Task: estimate the r2SCAN result for rhombohedral CePrN2 (R-3m, no. 166).
Answer: hull distance 0.0 meV per atom, DOS(EF) 0.52 per eV per atom, unrenormalized Sommerfeld coefficient γ0 4.92 mJ/(mol K²), ρ 7.59 g/cc and net magnetisation (Pr-4f moments not included) 0.00 μB per formula unit

In experiments on Rh (Fm-3m), the cohesive energy is 5.76 eV per atom (sublimation enthalpy) and the Sommerfeld coefficient is 4.65 mJ/(mol K²) (from 1.8 to 4.2 K, from the heat capacity). In experiments on Rh (cubic, Fm-3m), the density is 12.4 g/cm³.
Q: What does r2SCAN give for rhombohedral Rh (R-3m, no. 166)?
A: The hull distance is 32 meV per atom, the atomization energy per atom is 5.41 eV per atom, the DOS(EF) is 1.48 per eV per atom, the unrenormalized Sommerfeld coefficient γ0 is 3.49 mJ/(mol K²) and the ρ is 12.43 g/cc.

Q: What does r2SCAN+rVV10 give for orthorhombic Y3AuSe2 (Immm, no. 71)?
A: The hull distance is 45 meV per atom, the atomization energy per atom is 5.37 eV per atom, the DOS(EF) is 0.76 per eV per atom, the unrenormalized Sommerfeld coefficient γ0 is 10.68 mJ/(mol K²), the ρ is 7.01 g/cc and the formation energy with SOC is -1.680 eV per atom.

Q: What does r2SCAN+U+rVV10 give for LiV2Br6 (P-31m)?
A: The hull distance is 31 meV per atom, the DOS(EF) is 0.57 per eV per atom, the unrenormalized Sommerfeld coefficient γ0 is 12.15 mJ/(mol K²) and the ρ is 4.38 g/cc.

Task: estimate the r2SCAN result for monoclinic SrAg3Al3 (P21/m, no. 11).
Answer: hull distance 108 meV per atom, atomization energy per atom 3.18 eV per atom, DOS(EF) 0.27 per eV per atom, unrenormalized Sommerfeld coefficient γ0 4.48 mJ/(mol K²) and ρ 5.68 g/cc

Q: What does PBEsol+DMFT give for trigonal MoSiO2 (P3m1, no. 156)?
A: The γel is 3.240 mJ/(mol K²).

Task: estimate the r2SCAN result for ScMgRh4Al2 (P4/mmm).
Answer: hull distance 0.0 meV per atom, atomization energy per atom 5.37 eV per atom, DOS(EF) 0.21 per eV per atom, unrenormalized Sommerfeld coefficient γ0 3.92 mJ/(mol K²) and ρ 7.77 g/cc

Q: What does PBEsol+DMFT give for TiCo2Ni (P4/mmm)?
A: The γel is 24.560 mJ/(mol K²).

Experimentally, LaNi2 (phase not stated) has a Sommerfeld coefficient of 12.519 mJ/(mol K²) (low-temperature heat capacity).
Q: What does r2SCAN give for monoclinic LaNi2 (C2/m, no. 12)?
A: The hull distance is 38 meV per atom, the atomization energy per atom is 4.65 eV per atom, the DOS(EF) is 0.80 per eV per atom, the unrenormalized Sommerfeld coefficient γ0 is 5.61 mJ/(mol K²) and the ρ is 7.66 g/cc.

Q: What does r2SCAN+rVV10 give for BaSrMgAs2 (Cmc21)?
A: The S_vib at 50 K is 26.0 J/(mol K), the S_vib at 100 K is 74.0 J/(mol K), the S_vib at 200 K is 145.5 J/(mol K), the S_vib at 298 K is 192.0 J/(mol K), the S_vib at 600 K is 277.0 J/(mol K) and the S_vib at 1000 K is 340.5 J/(mol K).

Q: What does r2SCAN give for hexagonal BaLa2Au6 (P6/mmm, no. 191)?
A: The hull distance is 36 meV per atom, the atomization energy per atom is 4.21 eV per atom, the DOS(EF) is 0.59 per eV per atom, the unrenormalized Sommerfeld coefficient γ0 is 12.60 mJ/(mol K²), the ρ is 11.6 g/cc and the formation energy with SOC is -0.833 eV per atom.

Task: estimate the self-consistent phonons (a learned potential corrected by r2SCAN, on DFT's structure as the potential relaxed it when warm) result for rock-salt YN (Fm-3m).
Answer: lattice vibrational entropy at T = 600 K (SCPH, ML force field corrected to r2SCAN) 73.0 J/(mol K), SCPH phonon free energy at 600 K using a machine-learned potential corrected to r2SCAN -65.5 meV per atom, mean atomic volume at 600 K by SCPH with an r²SCAN-corrected machine-learned force field 14.91 A^3/atom and anharmonicity measure σ at 600 K from SCPH with an r2SCAN-corrected potential 0.23

Task: estimate the PBEsol+DMFT result for tetragonal Li3RhO4 (I4/mmm, no. 139).
Answer: γel 22.176 mJ/(mol K²)

Q: What does PBEsol+DMFT give for triclinic ordered Ta0.5Nb0.5P2 (P1, no. 1)?
A: The γel is 0.276 mJ/(mol K²).

Q: What does PBEsol+DMFT give for trigonal K2MgCoH6 (P-3m1, no. 164) (at 5 GPa)?
A: The γel is 9.45 mJ/(mol K²).

Task: estimate the r2SCAN result for tetragonal Nb5Ga2Sb (I4/mcm, no. 140).
Answer: hull distance 0.0 meV per atom, atomization energy per atom 5.48 eV per atom, DOS(EF) 0.21 per eV per atom, unrenormalized Sommerfeld coefficient γ0 4.00 mJ/(mol K²), ρ 8.53 g/cc and formation energy with SOC -0.434 eV per atom